Task: estimate the PBE result for potassium hexabromotitanate in Fm-3m.
Answer: ρ 3.35 g/cc, decomposition energy (negative if stable) 10 meV atom⁻¹ and energy of cohesion 3.16 eV/atom

Q: What does HSE06@PBE give for HfZrGe2O8 in P2 (+1% biaxial strain parallel to (100))?
A: The calculated lowest direct band-gap energy E_dir is 5.456 eV.

As measured, ScAuGe (P63mc) at ambient pressure has a = 4.308 Å (Guinier powder X-ray diffraction).
Q: What does PBEsol give for ScAuGe in P63mc (at a pressure of 10 GPa)?
A: The a is 4.232 angstrom, the cell length c is 6.527 angstrom, the ρ is 10.32 g/cc, the average nearest-neighbour interatomic distance is 2.603 angstrom, the minimum distance from Au to its nearest neighbors is 2.515 angstrom and the distance from Au to its farthest first-shell neighbor is 2.778 angstrom.

Q: What does r2SCAN give for Na2In3Pb in R-3m?
A: The ρ is 5.76 g/cc, the energy of cohesion is 2.18 eV/atom and the electronic density of states at the Fermi level N(E_F) is 0.46 per eV per atom.